Calculated properties

crystal	symmetry	case	method	calculated band gap [eV]	experiment
RbPbI₃	I4/mcm, no. 140	cell parameters taken from CsPbI₃	PBEsol	1.43	-
L12 TaRh3	Pm-3m	-2.4% uniaxial strain along [001]	HISS+SOC	0.00	-
Ag₂CoF₄	Pbca, no. 61	-	HSE06	2.23	-
BiFeVO₅	P1̄, no. 2	-	r²SCAN+U	1.62	-
BaScAgTe₃	Cmcm, no. 63	-	PBE0-1/3	2.00	-
Pt₃S₃TeSe₂	Cm, no. 8	biaxially strained by -0.8% in the (001) plane	HSEsol	0.00	-
SrCaSnN	Cmcm	-	HSE06	0.00	-
Ba₂₄AuIn₁₆P₃₁	P1, no. 1	-	HSEsol	0.81	-
Fr3Rb(TeO3)2	P-3m1	-	r²SCAN+rVV10	3.70	-
Lu₂CrO₆	I4̄2m, no. 121	-	DSH	4.83	-
Ba₂CdH₆	Fm3̄m, no. 225	cell parameters taken from Ba₂MgH₆	PBEsol	1.40	-
ordered Cs₀.₅K₀.₅HBr₂	I422, no. 97	-	TPSSh	5.46	-
FeTaF₆	Fm3̄m, no. 225	-1% [001] uniaxial strain	TM	0.00	-
Ca₂Ag₂O₃	Cmme, no. 67	NSP calculation	r2SCAN	1.13	-
LiMgP	F4̄3m, no. 216	cell parameters taken from LiMgAs	SCAN0	3.13	unstrained LiMgP (cubic MgAgAs type (C1b, half-Heusler), F-43m): band gap = 2.3 eV (powder, 300 K, UV-Vis diffuse reflectance)
WRuPt₄	C2/m, no. 12	-	r2SCAN	0.00	-
LaBiAl2O6	Imm2	-	HSE06	4.79	-
V₅P₆	Cmmm, no. 65	-	r2SCAN	0.00	-
Rb15Ga(BF4)Br12Cl3	R3m	-	HSE06	4.88	-
YScTe₃	P2/c, no. 13	-	r²SCAN+rVV10	0.56	-
CdPb₃Te₄	Pmm2, no. 25	-	r2SCAN	0.32	-
ZnYScSSe₃	P1, no. 1	cell parameters taken from ZnScInSSe₃	r²SCANh	2.82	-
RbCu₂I₂Br	Imm2, no. 44	-	HSE06	3.12	-
NiPt₂	I4/mmm, no. 139	-	HSE06	0.00	-